r²SCAN predicts that BaAg2SiSe2Te2(100) (C2, no. 5) (3.7 Å thick film) has a surface electron affinity of 3.4 eV.
r²SCAN predicts that a P-for-C substitution (PC) in titanium aluminum carbide (Ti3AlC2) (P6_3/mmc, no. 194) (1-in-16 replacement) has a density of electronic states g(E) within roughly 0.4 eV on either side of the Fermi level of 0.311 states/eV per atom.
r2SCAN+rVV10 gives BaNi intermetallic (P6_3/mmc, no. 194) an electric field gradient Vzz at Ba of -9.57 ×10²¹ V/m², a quadrupole asymmetry parameter for barium of 0.00, a magnitude of e²qQ/h at the Ba site of 54.6 MHz and a max. NQR freq. (Ba) of 27.3 MHz.
r2SCAN+U gives Mn3Cr3W2O16 (P1) a mean-field estimate of the ordering temperature of 159 K and a paramagnetic Curie temperature θp of 115 K.
r²SCAN gives zinc beryllium oxide (ZnBeO2) (I-42d, no. 122) a net magnetization of 0.0 Bohr magnetons per atom.
r²SCAN predicts that Nb3In intermetallic (P6_3/mmc, no. 194) has a mean atomic volume of 19 Å^3/atom. When Nb3In (Pm-3n) is measured, the volume is 18.64 Å³/atom (diffraction).
r²SCAN gives NiRh4CuGa2 intermetallic (P4/mmm, no. 123) an average QTAIM charge of Ni of 0.32 e, an average QTAIM charge of Rh of -0.45 e, an average QTAIM charge of Cu of 0.23 e and an average QTAIM charge of Ga of 0.63 e.
HSE gives W on S's site in 2H-WS2 (P63/mmc) a (1+/0) thermodynamic transition level above the valence band edge of 0.85 eV and a (1+/0) thermodynamic transition level below the conduction band edge of 0.81 eV.
DFT-LDA predicts that vanadium rhenium tungsten phosphide (V3ReW2P6) (P-31m, no. 162) has a computed electronic band gap of 0.0 eV.
optB86b-vdW predicts that 1T-VSe2 (P-3m1, no. 164) has a G_iso of 28.2 GPa, an isotropic Young's modulus of 68.8 GPa, a polycrystalline Poisson's ratio ν of 0.220, an elastic tensor component C11 of 129 GPa, an elastic tensor component C12 of 21.6 GPa and an elastic tensor component C13 of 19.4 GPa.
r2SCAN+rVV10 shifted to the HSE06 gap predicts that cesium tin bromide (CsSn3Br7) (C2/m, no. 12) has a refractive index extrapolated to infinite wavelength of 2.36, a clamped-ion dielectric permittivity ε(∞) of 5.58, a 589 nm refractive index of 2.58, a double refraction at long wavelengths of 0.197, a double refraction for 589 nm light of 0.333 and a direct absorption edge (α = 1 μm⁻¹) of 2.69 eV.
r²SCAN predicts that Ru2InSn (Fm-3m) has a formation enthalpy of -0.1 eV atom⁻¹.
r2SCAN+rVV10 predicts that C12H12CoN4O4 (C2/c) has a mean Co spin magnetic moment including the spin polarization it induces of 3 μ_B.
r2SCAN+rVV10 gives SrGeSe2 (Pmc2_1, no. 26) a formation enthalpy of -1.3 eV atom⁻¹.
r²SCAN gives Co2Pt2Ni4SiGe3 (I4mm, no. 107) a density of electronic states g(E) within roughly 0.4 eV on either side of the Fermi level of 0.747 states/eV per atom and a ΔE_mix vs. P4mm CoPtNi2Ge2 and P4mm CoPtNi2Si2 of 2.252 meV per atom.
r2SCAN+U predicts that barium manganese vanadium oxide (BaMnV2O8) (C2/m, no. 12) has an energy above the convex hull of 0.0 meV per atom and a density of 4.01 g/cm^3.